{"compound": "ZrNi4Ga", "space_group": "F-43m", "system": "neutral missing Zr atom (v_{Zr}), relative to the pure elements, supercell of 24 atoms", "method": "r2SCAN", "ΔEf [eV]": 3.10}
{"compound": "m-HfO2", "system": "substitutional Pb on the Hf site (Pb_{Hf})", "method": "r2SCAN with HSE06 band edges", "remark": "further charges may be stable", "0–0 transition energy for hole capture starting from charge state -2 [eV]": 2.95, "relaxation energy for hole capture in charge state -2 [eV]": 0.81, "mean phonon energy of the q → q + 1 hole-capture transition with q = -2 [meV]": 65, "lower-bound estimate of the Huang–Rhys parameter S for hole trapping in charge state -2": 12.6, "classical energy barrier for hole capture by multiphonon emission at charge -2 [eV]": 1.41, "luminescence band maximum for radiative capture of a hole by the defect with charge -2 [eV]": 2.14}
{"compound": "IrPt3Sb8", "space_group": "R-3", "method": "r2SCAN", "N(EF) including spin-orbit coupling [per eV per atom]": 0.33}
{"compound": "film of SnSe(100) (Pnma) on TlInTe2(100)", "method": "r2SCAN+rVV10", "work of interfacial separation [J/m^2]": 0.22, "smallest cross-interface atomic separation [Å]": 3.51, "interface dipole Δ [eV]": -0.03}
{"compound": "Sr8PdPt2", "space_group": "C2/m", "method": "r2SCAN", "bulk modulus B [GPa]": 24}
{"compound": "BaMnAlF7", "space_group": "C2/c", "method": "r2SCAN+U", "vibrational free energy F_vib at T = 50 K [meV atom⁻¹]": 53, "vibrational free energy F_vib at T = 100 K [meV atom⁻¹]": 50, "vibrational free energy F_vib at T = 200 K [meV atom⁻¹]": 38, "vibrational free energy F_vib at T = 298 K [meV atom⁻¹]": 17, "vibrational free energy F_vib at T = 600 K [meV atom⁻¹]": -87, "vibrational free energy F_vib at T = 1000 K [meV atom⁻¹]": -281}
{"compound": "ordered InAs0.25P0.25Sb0.5", "space_group": "I-4", "method": "r2SCAN", "average volume per atom [A^3/atom]": 30.9}
{"compound": "MnFe2", "space_group": "Fmmm", "method": "LDA", "magnetic moment per atom [μB per atom]": 1.61}
{"compound": "BaMnF4", "space_group": "I41/amd", "method": "r2SCAN+U", "in-plane (ab) hole effective mass [mₑ]": 7.0}
{"compound": "FrGeF5", "space_group": "Imma", "method": "r2SCAN", "EFG Vzz (Fr) [×10²¹ V/m²]": 7.09, "EFG asymmetry parameter η at the Fr site": 0.21, "EFG Vzz (Ge) [×10²¹ V/m²]": 16.8, "EFG asymmetry parameter η at the Ge site": 0.02, "Ge NQCC (absolute value) [MHz]": 79.8, "frequency of the uppermost Ge NQR line [MHz]": 13.3}
{"compound": "Sn0.125Hf0.875O2", "space_group": "P21/c", "system": "random solid solution", "method": "HSE06", "theoretical band-gap energy [eV]": 5.20}
{"compound": "BaSrTiRuO6", "space_group": "F-43m", "system": "ε_[111] = +3%, uniaxial", "method": "r2SCAN", "average volume per atom [A^3/atom]": 12.6}
{"compound": "gamma-MoC", "space_group": "P-6m2", "method": "r2SCAN, from the optical spectrum", "intraband plasma frequency [eV]": 4.17}
{"compound": "Ba3Bi2InO9", "space_group": "P-3m1", "method": "r2SCAN", "shear modulus G [GPa]": 74.6, "elastic modulus (E) [GPa]": 188, "ν": 0.26, "ρ_calc [g/cc]": 7.70, "incompressibility K [GPa]": 129, "universal anisotropy index (5G_V/GR + KV/KR − 6)": 0.07}
{"compound": "KCuHfSe2S", "space_group": "Cmcm", "system": "temp. 300 K", "method": "r2SCAN", "cubic anharmonic force as a percentage of the harmonic force at classical thermal displacements": 21, "4ph percentage of the scattering rate of heat-carrying modes": 13, "percentage of lattice thermal conductivity from wave-like tunnelling": 7}
{"compound": "Y2MgAg6", "space_group": "C2/m", "method": "r2SCAN", "EFG Vzz (Y) [×10²¹ V/m²]": 1.39, "EFG asymmetry parameter η at the Y site": 0.58, "EFG Vzz (Mg) [×10²¹ V/m²]": -0.56, "EFG asymmetry parameter η at the Mg site": 0.82, "Mg NQCC (absolute value) [MHz]": 2.69, "frequency of the uppermost Mg NQR line [MHz]": 0.733}
{"compound": "C15H12N2O6", "space_group": "P-1", "method": "r2SCAN+SOC", "spin-orbit-induced spin splitting in the valence band [meV]": 0.00, "linear-in-k valence-band spin-splitting parameter [eV Å]": 0.00, "SOC-induced conduction-band spin splitting [meV]": 0.00, "conduction band spin splitting parameter αc [eV Å]": 0.00}
{"compound": "YW2Fe10", "space_group": "Immm", "method": "r2SCAN", "Y 4d partial density of states at the Fermi level per eV per Y atom": 0.37, "W 5d partial density of states at the Fermi level per eV per W atom": 0.58, "Fe 3d partial density of states at the Fermi level per eV per Fe atom": 0.38}
{"compound": "La5Sn2Sb2", "space_group": "Cmce", "method": "r2SCAN+rVV10", "magnetic moment per atom [μB per atom]": 0.10}
{"compound": "Hf8CuAu3", "space_group": "P4/mmm", "method": "r2SCAN", "ρ_calc [g/cc]": 14.48, "E_hull (compound itself excluded from the hull) [meV atom⁻¹]": 4, "cohesive energy of the solid [eV/atom]": 5.80, "total density of states (TDOS) at EF [per eV per atom]": 0.34}
{"compound": "CdTe", "system": "substitutional Cl on the Te site adjacent to substitutional Cl on the Te site (Cl_{Te}–Cl_{Te})", "method": "HSE06", "remark": "the host may rearrange around Cl_Te–Cl_Te(0)", "M_tot (q = 0) [μB]": 0}
{"compound": "BaGd2Te4", "space_group": "Pnma", "measured": "volume = 35.64 Å³/atom (diffraction)", "method": "r2SCAN+rVV10", "average volume per atom [A^3/atom]": 35.9}
{"compound": "NiZrO3", "space_group": "R-3", "system": "+0.5% isotropic strain within the (10-10) plane", "method": "MACE-MPA-0 (machine-learned potential)", "lowest zone-center optical phonon frequency (negative if imaginary) [cm-1]": 151.3}
{"compound": "alpha-MnMoO4-type CrVO4", "measured": "CrVO4 (Cmcm): ordered moment = 2.1 μB (powder, for Cr, 4.2 K, low-resolution neutron diffraction)", "method": "HSE06", "maximum on-site magnetic moment [μB]": 2.38, "μ_0M_s [T]": 0.00, "FM stabilisation energy against the most favourable competing order [meV per magnetic atom]": -3}
{"compound": "CuInSeS", "space_group": "R3m", "system": "temp. 300 K", "method": "r2SCAN", "cubic anharmonic force as a percentage of the harmonic force at classical thermal displacements": 24, "4ph percentage of the scattering rate of heat-carrying modes": 21, "percentage of lattice thermal conductivity from wave-like tunnelling": 1}
{"compound": "LaNi4Rh", "space_group": "Cmmm", "method": "r2SCAN", "average volume per atom [A^3/atom]": 14.7}
{"compound": "2H-WSe2", "system": "substitutional Mo on the W site adjacent to substitutional N on the Se site (Mo_{W}–N_{Se})", "method": "HSE06", "remark": "at or just beyond a band edge in HSE06", "(+/0) level relative to the valence band maximum [eV]": -0.06, "(+/0) level's depth below the conduction band minimum [eV]": 1.51}
{"compound": "ordered InAs0.25P0.75", "space_group": "Amm2", "method": "r2SCAN+rVV10", "highest lattice vibrational frequency [cm-1]": 338, "highest Γ-point LO phonon wavenumber [cm-1]": 335, "arithmetic mean of the phonon frequencies [cm-1]": 192, "Debye temperature from the mean lattice vibrational frequency [K]": 368, "width of the largest phonon bandgap [cm-1]": 64, "zero-point energy [meV atom⁻¹]": 35.6}
{"compound": "In4Sn3O12", "space_group": "P-1", "system": "substitutional Ga on the Sn site (Ga_{Sn})", "method": "r2SCAN, against HSE06's band edges", "donor ionization energy [eV]": 1.35, "acceptor level position above Ev [eV]": 1.41, "depth of the deepest CTL from the closest band edge [eV]": 1.35}
{"compound": "YNi2Al", "space_group": "Pmmn", "method": "r2SCAN", "hyperbolic spectral bandwidth Δ(ħω) [eV]": 0.00, "mean ε2 over 800–2500 nm (interband only, no Drude term)": 37}
{"compound": "cubic CoGe", "measured": "a = 4.637 Å (FeSi type (B20)); CoGe (Ni3Sn4 type, C2/m): density = 8.24 g/cm³ (pycnometric)", "method": "r2SCAN", "cell parameter a [Å]": 4.579, "ρ_calc [g/cc]": 9.104, "⟨dNN⟩ [Å]": 2.356, "distance from germanium to the closest atom in its first coordination shell [Å]": 2.356, "longest Ge bond length in the first coordination shell [Å]": 2.841}
{"compound": "ordered Mg0.875Zn0.125", "space_group": "I4/mmm", "method": "r2SCAN", "unscreened Drude plasma frequency ħω_p [eV]": 7.85, "minimum unscreened plasma energy over polarizations [eV]": 7.77, "energy of the lowest-lying plasmon [eV]": 11.08, "plasmonic FOM (−Re ε/Im ε) at 633 nm": 3.4, "solar absorptance of an opaque sample [%]": 10, "light transmittance τv of a 10 nm layer [%]": 23}